Computed values

Crystal  Space group  System  Method  Remark  Result  measured
scandium carbide (Sc₄C₃)  I4̄3d, cubic  interstitial C (Cᵢ), under the most favorable growth conditions for the defect  r²SCAN with HSE06 band edges  further charges may be stable  formation energy E_f of the defect with charge +3 for a Fermi level at the top of the valence band 2.71 eV; formation energy E_f of the defect with charge 0 for a Fermi level at the top of the valence band 1.74 eV; formation energy E_f of the defect with charge -1 for a Fermi level at the top of the valence band 1.74 eV; formation energy E_f of the defect with charge -2 for a Fermi level at the top of the valence band 1.89 eV  -
vanadium silicide (V₄Si)  R32, rhombohedral  -  r2SCAN meta-GGA  -  DOS at EF 1.24 per eV per atom  -
ZnFeGe₂O₆  C2/c, monoclinic  -  r²SCAN+U  -  mean atomic volume 11 Å³/atom  -
Ta-Nb-W compound Ta₂NbW₃  Cmmm, orthorhombic  -  r2SCAN meta-GGA  -  G-modulus 73.7 GPa; modulus of elasticity in tension 201 GPa; Poisson ratio (ν) 0.37; mass density 16.6 g/cm^3; inverse volume compressibility 252 GPa; universal elastic anisotropy index 0.21  -
magnesium manganese hafnium selenide (MgMnHfSe₄)  Imma, orthorhombic  -  r2SCAN meta-GGA  -  Mg phonon band center 236 cm^-1; Mn phonon band center 126 cm^-1; Hf phonon band center 97 cm^-1; Se phonon band center 140 cm^-1  -
copper manganese indium selenide (Cu₂MnInSe₄)  I4̄2m, tetragonal  -  HSE06 hybrid DFT  -  calculated electronic band gap 0.0 eV  -
KLi2SbCl6  R-3  -  r²SCAN+rVV10  -  energy above the ground-state hull 41 meV per atom; atomization energy per atom 3.21 eV/atom; mass density 2.37 g/cm^3; formation energy with SOC -1.719 eV/atom  -
Ta-Pd-Al compound TaPd₅Al₂  I4/mmm, tetragonal  -  r2SCAN meta-GGA  -  resistivity × MFP, worst axis 60.8 ×10⁻¹⁶ Ω m²; spin polarization of the current 3 %  -
CaCO₃  P1̄, triclinic  -  r2SCAN meta-GGA  -  valence-band separation Ev1 − Ev2 0.31 eV  -
Pb4MgS5  R-3m  at 0.5 GPa  HSE06 hybrid DFT  -  dilatation ΔV/V -0.799 %  -
Pt-Sn compound Pt₄Sn  I4/m, tetragonal  -  r2SCAN meta-GGA  -  average net Bader charge per Pt atom -0.30 e; average net Bader charge per Sn atom 1.21 e  -
VSbO4  Pnna  -  r2SCAN meta-GGA  -  effective mass of electrons 3.30 m0  -
Ti5Si0.75Ga2.25  P63/mcm  random alloy  r2SCAN meta-GGA  -  ΔEf -0.6 eV/atom  -
VMnAlC  P-3m1  -  r2SCAN meta-GGA  -  first-neighbor distance r(Mn–C) 1.98 Å; first-neighbor distance r(V–C) 2.01 Å; first-neighbor distance r(Mn–Al) 2.69 Å  -
yttrium gallium iodide (YGaI)  P3̄m1, trigonal  p-type transport  r²SCAN + spin-orbit coupling  The undoped crystal's own electrons and holes change the coefficient by 10 μV/K or more up to 10²¹ per cm³ at 300 K, up to 10²¹ at 600 K and up to 10²¹ at 900 K, and the second set's often at heavier doping and lower temperature too. Those values, of which some even have their sign reversed, hang on the overlap, and on giving electrons and holes the same relaxation time. r2SCAN can close a real gap. HSE06 gives these bands no gap  Seebeck coefficient at room temperature and a carrier concentration of 1e+18 cm⁻³ -45 μV/K; Seebeck coefficient at room temperature and a carrier concentration of 1e+19 cm⁻³ -45 μV/K; Seebeck coefficient at room temperature and a carrier concentration of 1e+20 cm⁻³ -47 μV/K  -
K2HfTeO6  Fm-3m  -2.4% uniaxial strain along [001]  r²SCAN+D3(BJ)  -  static dielectric constant 15  -
NbS₃-I  P1̄, triclinic  -  r²SCAN+rVV10  -  isochoric specific heat capacity (298 K) 0.452 J g⁻¹ K⁻¹  -
tetragonal PdHg(101) on top of rhombohedral CaSnF₆(112̄0)  -  -  r²SCAN+rVV10 with HSE06 band edges  this method failed a lab check: a barrier's change between two metals on one substrate  Schottky barrier to the conduction band 1.55 eV; Schottky barrier to the valence band 6.42 eV  -
U4Os7Ge6  Im-3m  -  r2SCAN meta-GGA  -  mean atomic volume 17 Å³/atom  -
barium indium phosphide (Ba₃In₂P₄)  Pnnm, orthorhombic  -  r²SCAN+rVV10 shifted to the HSE06 gap  -  refractive index in the long-wavelength limit 2.95; high-frequency relative permittivity 8.71; index of refraction at 589 nm 3.40; Δn (long-wavelength limit) 0.148; birefringence Δn at 589 nm 0.505; direct optical absorption onset E_onset at 1 μm⁻¹ 1.45 eV  -
AlB2-type ScB₂  P6/mmm, hexagonal  -  r2SCAN meta-GGA  -  mean atomic volume 10 Å³/atom  volume 10.08 Å³/atom (diffraction)
Y2Zr3Ge4  P21/c  -  r2SCAN meta-GGA  -  Drude plasma energy ħΩ_p 1.97 eV; rms electron group velocity at EF 2.30 ×10⁵ m/s; product of electrical resistivity ρ and carrier mean free path λ 31.4 ×10⁻¹⁶ Ω m²; minimum plasma energy ħω_p 1.75 eV; highest plasma frequency ωp in any direction 2.21 eV; ρλ product along the best axis 25.8 ×10⁻¹⁶ Ω m²  -
calcium nickel palladium oxide (CaNiPdO₄)  Imma, orthorhombic  -  r²SCAN+U  has imaginary modes; without LO-TO splitting  ω_max(Γ) 645 cm^-1  -
dysprosium ruthenium germanide (DyRu₂Ge₂)  I4/mmm, tetragonal  -  r2SCAN meta-GGA  -  ΔEf -0.7 eV/atom  -